{"formula": "SnSi3", "sg": "P3m1", "xc": "vdW-DF-cx", "volume [Å³/atom]": 24.0}
{"formula": "half-Heusler MgPdSb", "sg": "F-43m", "xc": "DFT-PBEsol", "volume [Å³/atom]": 20.5}
{"formula": "K2CuSb", "sg": "Cmcm", "xc": "DFT-PBE", "volume [Å³/atom]": 33.4}
{"formula": "CrTiO3", "sg": "Cc", "xc": "r2SCAN+U", "volume [Å³/atom]": 10.2}
{"formula": "AlBNP", "sg": "P3m1", "case": "-1.5% uniaxial strain along [1-100]", "xc": "DFT-PBEsol", "volume [Å³/atom]": 11.3}
{"formula": "Li₂PdF₄", "sg": "I4/mmm", "xc": "DFT-r2SCAN", "volume [Å³/atom]": 11.1}
{"formula": "CsInCl3", "sg": "Fm-3m", "xc": "rev-vdW-DF2", "volume [Å³/atom]": 32.9}
{"formula": "dolomite CaMgC₂O₆", "xc": "DFT-PBE", "volume [Å³/atom]": 11.0, "experiment": "volume = 10.72 Å³/atom (diffraction)"}
{"formula": "ThRhIn", "sg": "Pnma", "xc": "DFT-r2SCAN", "volume [Å³/atom]": 22.6}
{"formula": "2H-SiC", "sg": "P6₃mc", "case": "+1.6% equibiaxial strain in (0001)", "xc": "DFT-PBEsol", "volume [Å³/atom]": 10.7, "experiment": "unstrained SiC (P63mc): volume = 10.34 Å³/atom (diffraction)"}
{"formula": "WS2", "sg": "P63/mmc", "xc": "DFT-PBE", "volume [Å³/atom]": 21.8, "experiment": "WS2 (R3m): volume = 17.74 Å³/atom (diffraction)"}
{"formula": "TmCd₃", "sg": "Cmcm", "xc": "DFT-r2SCAN", "volume [Å³/atom]": 22.6, "experiment": "volume = 22.60 Å³/atom (diffraction)"}
{"formula": "fluorite-type AuGa₂", "case": "+1.5% equibiaxial strain in (001)", "xc": "DFT-r2SCAN", "volume [Å³/atom]": 19.1, "experiment": "unstrained AuGa2 (Fm-3m): volume = 18.57 Å³/atom (diffraction)"}
{"formula": "AlRhCu₆", "sg": "P-6m2", "xc": "DFT-r2SCAN", "volume [Å³/atom]": 12.1}
{"formula": "Pt2Si", "sg": "I4/mmm", "case": "+1% biaxial strain in the (001) plane", "xc": "MACE-MPA-0 (machine-learned potential)", "volume [Å³/atom]": 15.7, "experiment": "unstrained Pt2Si (I4/mmm): volume = 15.49 Å³/atom (diffraction)"}
{"formula": "CaMg2As2", "sg": "P-3m1", "case": "at 2 GPa", "xc": "PET-OMat-S (machine-learned potential)", "volume [Å³/atom]": 22.9, "experiment": "CaMg2As2 (P-3m1) at ambient pressure: volume = 23.26 Å³/atom (diffraction)"}
{"formula": "Li₂S₃", "sg": "Cmcm", "xc": "r2SCAN+rVV10", "volume [Å³/atom]": 21.0}
{"formula": "CoNi₃Cu₂Sn₆", "sg": "P-3m1", "xc": "DFT-PBEsol", "volume [Å³/atom]": 17.1}
{"formula": "AlIn3Sb3N", "sg": "R3m", "xc": "DFT-PBEsol", "volume [Å³/atom]": 27.0}
{"formula": "Ge₄AsTe₅", "sg": "Imm2", "xc": "r2SCAN+rVV10", "volume [Å³/atom]": 26.6}
{"formula": "coloradoite (HgTe)", "case": "at 8 GPa", "xc": "DFT-r2SCAN", "volume [Å³/atom]": 30.9, "experiment": "HgTe (F-43m) at ambient pressure: volume = 33.85 Å³/atom (diffraction)"}
{"formula": "CaAuSn", "sg": "F-43m", "xc": "DFT-r2SCAN", "volume [Å³/atom]": 26.0, "experiment": "CaAuSn (Pnma): volume = 23.54 Å³/atom (diffraction)"}
{"formula": "CsMgNpS₃", "sg": "Cmcm", "xc": "DFT-r2SCAN", "volume [Å³/atom]": 30.2}
{"formula": "Ti2InC", "sg": "P63/mmc", "case": "-1% biaxial strain in the (0001) plane", "xc": "DFT-PBEsol", "volume [Å³/atom]": 14.4}